First-principles data

compound  space group  case  method  remark  result  measured
rocksalt lanthanum nitride  No. 225  -  r2SCAN  -  density 6.80 g cm⁻³; cohesive energy (E_coh) 5.88 eV/atom  density = 6.73 g/cm³ (cubic, 298 K), cohesive energy = 1205 kJ/mol (heats of formation)
Nb  Im-3m  at 15 GPa  GFN1-xTB (tight binding)  -  atomic volume 17.2 Å3/atom  Nb (Im-3m) at ambient pressure: volume = 18.07 Å³/atom (diffraction)
TiWVC  No. 186  -  PBEsol  without LO-TO splitting  highest-frequency Γ mode without LO–TO splitting 696 cm⁻¹  -
NaAcS2  No. 156  -  r2SCAN, of the electrons alone, at long wavelengths  -  refractive index 2.094; refractive index anisotropy (Δn) 0.204  -
Ga2GeO5  No. 12  temperature: 300  r2SCAN  -  four-phonon scattering fraction for heat-carrying modes at 300 K from the Boltzmann transport equation with r2SCAN 4 %; κ-weighted median phonon MFP (r2SCAN, BTE, 300 K) 56.7 nm  -
WSSe  No. 164  nanosheet, 1 layer  PBE+D3(BJ)  -  cleaving energy 0.57 J/m^2  -
KLaBe4N4  P4/nbm  -  r2SCAN  -  heat of formation -1.17 eV/atom  -
BaAlSiH  No. 156  -  derived from G0W0 from r2SCAN (with r2SCAN's spin-orbit coupling added)  -  computed absolute difference between the G0W0+SOC band gap and 1.7 eV 0.38 eV  -